First-principles data

NaSr2Ta5O10 (P21/m) | r2SCAN | bulk modulus: 166 GPa
AgPb2Zn2GaW2O12 (Ibca) | r2SCAN+U | bulk modulus: 121 GPa
TeSe2 (P-3m1), spin-paired calculation | r2SCAN+D4 | bulk modulus: 29 GPa
HoCdRhO4 (Imma) | r2SCAN | bulk modulus: 137 GPa
Pb2TeSe (R-3m) | r2SCAN | bulk modulus: 46 GPa
HfSc2Pt2Ag3 (Amm2) | PBEsol | bulk modulus: 122 GPa
SrMgPtZn2 (Imm2) | r2SCAN | bulk modulus: 58 GPa
YbI2 (Pnnm) | MACE-MPA-0 (machine-learned potential) | bulk modulus: 18 GPa
La2Pd5Ge2 (P4/mmm) | r2SCAN | bulk modulus: 112 GPa
MnRhCoSi (F-43m) | HISS | bulk modulus: 173 GPa
Mg8Pd2Pt (Immm) | r2SCAN | bulk modulus: 71 GPa
Mg15Te4Se11 (P2_1) | r2SCAN | bulk modulus: 46 GPa
Sc2TiCo5B2 (P4/mbm) | r2SCAN | bulk modulus: 178 GPa
IrIn2 (P4/mmm) | SevenNet-l3i5 (machine-learned potential) (remark: doubtful: it relaxed to a cell whose proportions differ from the given one's by over 8%) | bulk modulus: 85 GPa
FeNi2Ir (P4/mmm) | r2SCAN | bulk modulus: 234 GPa
CrN (P-6m2) | r2SCAN | bulk modulus: 229 GPa [lab value: CrN (Pnma): bulk modulus = 262 GPa (powder, 295 K, synchrotron XRD in a diamond-anvil cell)]